1. Fr2SnH6 in P-3m1: PET-MAD-S 1.6+D3(BJ) (machine-learned potential) (remark: without LO-TO splitting) highest zone-center phonon frequency 1586 cm⁻¹
2. Si in Ia-3, +0.5% biaxial strain in the (110) plane: PBEsol (remark: without LO-TO splitting) highest zone-center phonon frequency 451 cm⁻¹ [measured: unstrained Si (Fd-3m): highest zone-centre phonon = 523 cm⁻¹ (298 K, Raman scattering)]
3. CoAg3Cu2 in P3m1: PBEsol (remark: without LO-TO splitting) highest zone-center phonon frequency 252 cm⁻¹
4. AlCr3VSe8 in R3m: r²SCAN (remark: has imaginary modes; without LO-TO splitting) highest zone-center phonon frequency 341 cm⁻¹
5. CaY2Ge4O12 in Cmme: r²SCAN (remark: without LO-TO splitting) highest zone-center phonon frequency 851 cm⁻¹
6. Sr2CuO2Cl2 in I4/mmm: r²SCAN (remark: without LO-TO splitting) highest zone-center phonon frequency 510 cm⁻¹ [measured: highest zone-centre phonon = 525 cm⁻¹ (infrared)]
7. BaAu2As2 in P21/m: r²SCAN (remark: without LO-TO splitting) highest zone-center phonon frequency 176 cm⁻¹
8. CaSi(PO4)2 in C2/m: r²SCAN (remark: has imaginary modes; without LO-TO splitting) highest zone-center phonon frequency 1236 cm⁻¹